DFT results

DFT (r2SCAN) gives RuRh2Pt2 [Immm] an E_hull of 27 meV atom⁻¹, an energy of cohesion of 5.72 eV atom⁻¹, an electronic density of states at the Fermi level N(E_F) of 1.23 per eV per atom, an unenhanced Sommerfeld coefficient γ of 14.50 mJ/(mol K²), a ρ of 16.19 g/cm^3 and a ΔE_f with SOC of -0.013 eV atom⁻¹.
DFT (r2SCAN) predicts that RbBa2Os3O12 [R-3m] has an E_hull of 28 meV atom⁻¹, an energy of cohesion of 5.23 eV atom⁻¹, an electronic density of states at the Fermi level N(E_F) of 0.10 per eV per atom, an unenhanced Sommerfeld coefficient γ of 4.3 mJ/(mol K²), a ρ of 7.20 g/cm^3 and a ΔE_f with SOC of -1.720 eV atom⁻¹.
DFT (r2SCAN) gives Ni5AuGa4 [P4/mmm] an E_hull of 54 meV atom⁻¹, an energy of cohesion of 4.10 eV atom⁻¹, an electronic density of states at the Fermi level N(E_F) of 0.45 per eV per atom, an unenhanced Sommerfeld coefficient γ of 10.7 mJ/(mol K²), a ρ of 10.38 g/cm^3 and a ΔE_f with SOC of -0.297 eV atom⁻¹.
PBEsol+DMFT at 600 K with a fixed double counting gives Sc2Fe3Si [P63/mmc] a relative DMFT spectral weight of the magnetic ions at the poorer gap edge (taken as 0 for no gap or a gap set by a wide band) of 0.00 % and an electronic heat capacity coefficient by DMFT of 117.6 mJ/(mol K²).
When Mg2C3 (C2/m) is measured, the bulk modulus is 103 GPa (powder, X-ray diffraction in a diamond anvil cell). first-order quasi-harmonic phonons in HSE06 (with r2SCAN's k-mesh correction) gives magnesium sesquicarbide (Mg2C3) [Pnnm] a B_Reuss at 300 K from HSE06 of 89.8 GPa, an average linear CTE (300–1000 K, HSE06) of 10.0 ×10⁻⁶ K⁻¹, a HSE06 direction-averaged linear CTE at 300 K of 8.1 ×10⁻⁶ K⁻¹, a Grüneisen γ (300 K, HSE06) of 1.00, a HSE06 isobaric heat capacity at 300 K of 84.0 J/(mol K) and a thermal pressure coefficient γ_V at 300 K calculated with HSE06 of 2.20 MPa/K.
r2SCAN+rVV10 gives AgCu2PdCl6 [R-3] an E_hull of 47 meV atom⁻¹, an energy of cohesion of 3.05 eV atom⁻¹, an electronic density of states at the Fermi level N(E_F) of 0.36 per eV per atom, an unenhanced Sommerfeld coefficient γ of 8.4 mJ/(mol K²) and a ρ of 4.42 g/cm^3.
PBEsol+DMFT predicts that Hf2NbMo3 [R-3m] has a Sommerfeld coefficient γ of 9.186 mJ/(mol K²).
As measured, MgTiO3 (R-3) has a standard entropy of 17.82 cal/(mol K) (geikielite, rhombohedral, 298 K). PBEsol, harmonic gives geikielite (magnesium metatitanate) (MgTiO3) [R-3] (element: Ti) an upper bound over lower bound of the lowest phononic bandgap from DFT-PBEsol (taken as 1 without a gap) of 1, an E_ZPE from PBEsol phonons of 73.1 meV atom⁻¹, a vibrational entropy at 298 K (PBEsol) of 76.5 J/(mol K), a mean vibration frequency ⟨ω⟩ of titanium atoms with the PBEsol functional of 325 cm^-1, a PBEsol ⟨F⟩ of Ti of 387 N/m and a one-dimensional root mean square displacement of titanium atoms at 0 K (PBEsol) of 0.0383 angstrom.
PBEsol+DMFT gives molybdenum diphosphide (MoP2) [Cmc21] (pressure: 6 GPa) a Sommerfeld coefficient γ of 1.377 mJ/(mol K²).
DFT (r2SCAN) gives LaZnAsO [R-3m] a 50 K vibrational entropy of 12.4 J/(mol K), a 100 K vibrational entropy of 41.6 J/(mol K), a 200 K vibrational entropy of 91.6 J/(mol K), a 298 K vibrational entropy of 126.8 J/(mol K), a 600 K vibrational entropy of 193.2 J/(mol K) and a 1000 K vibrational entropy of 243.6 J/(mol K).
r2SCAN+rVV10 predicts that amorphous Sn56Si23In21 oxide (remark: a learned potential made the glass) has a vibrational contribution to the entropy at 300 K of 2.27 k_B per atom and a zero-point energy (ZPE) of 75.7 meV atom⁻¹.
PBEsol+DMFT gives ScCdNi4 [F-43m] (under uniaxial strain of -2% in the [001] direction) a Sommerfeld coefficient γ of 13.638 mJ/(mol K²).